Computed values

| compound | symmetry | case | theory | result | experiment |
|---|---|---|---|---|---|
| KPtTeO6 | #149 | - | hybrid DFT (HSE06) | calculated bandgap energy 1.12 eV | - |
| WNi2 | #71 | - | DFT (r2SCAN) | bulk elastic modulus 277 GPa | - |
| WCoCu | Imm2 | - | PET-OMat-S (machine-learned potential) | lowest Γ-point phonon frequency excluding acoustic modes (imaginary reported as negative) 131.2 cm⁻¹ | - |
| CsRbGeSe2S | C2/m | - | hybrid DFT (HSE06) | calculated bandgap energy 2.95 eV | - |
| NbMnFe | #74 | - | DFT (r2SCAN) | shear modulus 95.1 GPa; Young modulus 235 GPa; transverse contraction ratio 0.23; crystal density 8.17 g/cm³; K 147 GPa; Ranganathan–Ostoja-Starzewski anisotropy index 0.06 | - |
| film of tetragonal TaRu(101) on tetragonal Hf2Si(001), coincidence cell 2 | - | - | r2SCAN+rVV10 | W_sep 4.28 J/m2; closest atomic contact across the interface 2.60 angstrom; junction contact potential 0.277 eV | - |
| ZnSn4Sb5 | #160 | - | r2SCAN+rVV10 | spectral reflectance R(λ) at 450 nm 45 %; spectral reflectance R(λ) at 550 nm 38 %; spectral reflectance R(λ) at 633 nm 37 %; spectral reflectance R(λ) at 650 nm 40 % | - |
| Pd4CuAg4 | #139 | - | DFT (r2SCAN) | bulk elastic modulus 142 GPa | - |
| SrAu4In | #216 | - | DFT (r2SCAN) | DOS at the Fermi level (SOC included) 0.52 per eV per atom | - |
| TaPd | P4/nmm | V substituting for Ta, 1 in 16 | DFT (PBEsol) | substitution energy E_sub 0.52 eV | - |
| ferrous oxide | #15 | - | r2SCAN+U | maximum local magnetic moment 3.37 μB; spontaneous magnetization 0.00 T; energy of the lowest non-ferromagnetic order relative to the ferromagnetic state -61 meV per magnetic atom | FeO (Fm-3m): ordered moment = 4.03 μB (for Fe, for the composition Fe₀.₉₉O, at 8 K, by neutron diffraction, on a powder) |
| ThPtGa | #189 | - | PBEsol + SOC | maximum phonon energy 23 meV | - |